Computed values

1. cristobalite-type BAsO<sub>4</sub>: PBEsol volume 12 Å^3/atom [lab value: volume = 11.26 Å³/atom (diffraction)]
2. CsCl-type HfRu: optB88-vdW volume 17 Å^3/atom [lab value: volume = 16.90 Å³/atom (diffraction)]
3. Cr2Se2IBr (space group Pmmm): r2SCAN+rVV10 volume 25 Å^3/atom
4. Pt (space group Fm-3m), (001) plane strained biaxially by -1.2%: EAM (force field) volume 15 Å^3/atom [lab value: unstrained Pt (Fm-3m): volume = 15.08 Å³/atom (diffraction)]
5. ScWO<sub>4</sub> (space group Cm): r2SCAN+U volume 12 Å^3/atom
6. hexagonal close-packed Os, (0001) plane strained biaxially by -0.8%: SevenNet-0 (machine-learned potential) volume 14 Å^3/atom [lab value: unstrained Os (P63/mmc): volume = 13.99 Å³/atom (diffraction)]
7. K<sub>2</sub>MgC<sub>2</sub>O<sub>6</sub> (space group R-3m): r²SCAN volume 12 Å^3/atom
8. RbAgF<sub>4</sub> (space group P4<sub>2</sub>/m): PBE0 volume 29 Å^3/atom
9. ZrSiC<sub>2</sub> (space group P3m1): AM05 volume 13 Å^3/atom
10. ordered AlP<sub>0.5</sub>Sb<sub>0.5</sub> (space group P3m1), under 1 GPa: PBEsol volume 24 Å^3/atom
11. Cs<sub>2</sub>NaCrCl<sub>6</sub> (space group Fm-3m): r2SCAN+U volume 28 Å^3/atom
12. SnPtS<sub>4</sub> (space group P2/m): PBE+D3(BJ) volume 20 Å^3/atom
13. Ge<sub>18</sub>SnC<sub>5</sub> (space group P31m): PBEsol volume 18 Å^3/atom
14. LaCuAs<sub>2</sub> (space group P4/nmm): PET-OMAD-S (machine-learned potential) volume 20 Å^3/atom
15. antifluorite Na<sub>2</sub>Se (space group Fm-3m): PBEsol volume 26 Å^3/atom [lab value: volume = 26.31 Å³/atom (diffraction)]
16. CeNi2B2 (space group I4/mmm): r²SCAN volume 13 Å^3/atom
17. InAlPAs (space group P3m1): PET-MAD-S 1.6+D3(BJ) (machine-learned potential) volume 24 Å^3/atom
18. LiZnAsO<sub>4</sub>·H<sub>2</sub>O (space group Pna2<sub>1</sub>): r²SCAN volume 12 Å^3/atom [lab value: volume = 11.63 Å³/atom (293 K, diffraction)]
19. Gd<sub>6</sub>ZnAl<sub>3</sub> (space group Cmm2): PBE volume 26 Å^3/atom
20. ThIrPt2 (space group P4/mmm): r²SCAN volume 18 Å^3/atom
21. Hg<sub>2</sub>AuSbF<sub>6</sub> (space group P312): r2SCAN+rVV10 volume 15 Å^3/atom
22. KBa2LuSi2O8 (space group C2/c): r²SCAN volume 15 Å^3/atom
23. SrMnCl<sub>4</sub> (space group I4<sub>1</sub>/a): r2SCAN+U volume 26 Å^3/atom
24. rock-salt ZnO (space group Fm-3m): PBE volume 10 Å^3/atom [lab value: ZnO (P63mc): volume = 11.90 Å³/atom (298 K, diffraction)]